Computed values

1. BaNb2O6 (barium metaniobate) (space group Pbcn): r2SCAN meta-GGA atomic volume 15 Å3/atom [measured: BaNb2O6 (P21/c): volume 13.86 Å³/atom (diffraction)]
2. C13H9BrN2O2Se (space group P21/c): r2SCAN+D3(BJ)-ATM atomic volume 11 Å3/atom
3. Ge2 Hf1 Mn2 (space group I4/mmm): r2SCAN meta-GGA atomic volume 15 Å3/atom
4. Ni2Ge (dinickel germanide) (space group P6_3/mmc), -2% isotropic strain within the (0001) plane: DFT (PBEsol) atomic volume 11 Å3/atom
5. Cr2 Ga1 O6 V1 (space group C2/c): HSE06 hybrid DFT atomic volume 10 Å3/atom
6. Ag5 Ca1 In7 (space group Imm2): r2SCAN meta-GGA atomic volume 22 Å3/atom
7. Bi2 Cu1 Na1 O2 S2 (space group P-4m2): DFT-LDA atomic volume 17 Å3/atom
8. Ag3 Au2 Ni4 (space group C2/m): EAM (force field) atomic volume 15 Å3/atom
9. Be1 Ga2 Te4 (space group I-4): HSE06 hybrid DFT atomic volume 29 Å3/atom
10. Pt7 Rh2 (space group Fmmm): DFT (PBEsol) atomic volume 15 Å3/atom
11. Sn3S5Te (space group P31m): vdW-DF-C09 (remark: doubtful: it relaxed to a cell whose proportions differ from the given one's by over 8%) atomic volume 24 Å3/atom
12. In1.25Ga0.75O3 (space group R-3c), random mixed crystal: r2SCAN meta-GGA atomic volume 12 Å3/atom
13. Cr1 Hf1 Na2 S4 (space group P2/m): r2SCAN meta-GGA atomic volume 20 Å3/atom
14. C4H4CdN10 (space group Pbcn): r2SCAN+rVV10 atomic volume 10 Å3/atom [measured: volume 10.70 Å³/atom (296 K, diffraction)]
15. La2 Mg1 N1 Y1 (space group P4/mmm): r2SCAN+rVV10 atomic volume 26 Å3/atom
16. Cs2 Li1 O4 P1 (space group Cmc2_1): r2SCAN meta-GGA atomic volume 18 Å3/atom
17. Ac1 I1 Pt1 (space group P-3m1): r2SCAN+rVV10 atomic volume 35 Å3/atom
18. Au2 Ca3 Sn2 (space group C2/m): r2SCAN meta-GGA atomic volume 27 Å3/atom
19. ordered NiTe1.5Se0.5 (space group C2/m): r2SCAN+rVV10 atomic volume 22 Å3/atom
20. C2H2N6O4 (space group P2_1/c), pressure: 2 GPa: rVV10 atomic volume 10 Å3/atom [measured: C2H2N6O4 (P21/c) at ambient pressure: volume 11.47 Å³/atom (293 K, diffraction)]
21. ordered In0.4Al0.6P (space group I-4m2): r2SCAN meta-GGA atomic volume 22 Å3/atom
22. F1 Rb3 Te1 (space group Pm-3m), +2% isotropic strain within the (001) plane: DFT (PBEsol) atomic volume 34 Å3/atom
23. BaSrHf2O6 (space group R3): SCAN+rVV10 atomic volume 15 Å3/atom
24. ScAuGe (space group Pnma): r2SCAN meta-GGA atomic volume 18 Å3/atom [measured: ScAuGe (P63mc): volume 18.34 Å³/atom (diffraction)]
25. TaIr (space group I41/amd): DFT (PBEsol) atomic volume 16 Å3/atom [measured: TaIr (Pmma): volume 15.47 Å³/atom (diffraction)]
26. Cu1 Ir1 Zn3 (space group C2/m): r2SCAN meta-GGA atomic volume 13 Å3/atom
27. F15 Hf3 In1 (space group R-3c): r2SCAN meta-GGA atomic volume 12 Å3/atom
28. Al1 Ru2 (space group Cmcm): r2SCAN meta-GGA atomic volume 13 Å3/atom
29. NaMg6AlGe3O13(OH)F (space group P-1): r2SCAN meta-GGA atomic volume 11 Å3/atom
30. B2 Ru5 (space group P6_3/mmc): r2SCAN meta-GGA atomic volume 12 Å3/atom
31. Cd1 Hg1 S1 Se1 (space group P3m1): HSEsol atomic volume 27 Å3/atom
32. Hf2 Se6 Sn1 (space group C2/m): optB88-vdW atomic volume 27 Å3/atom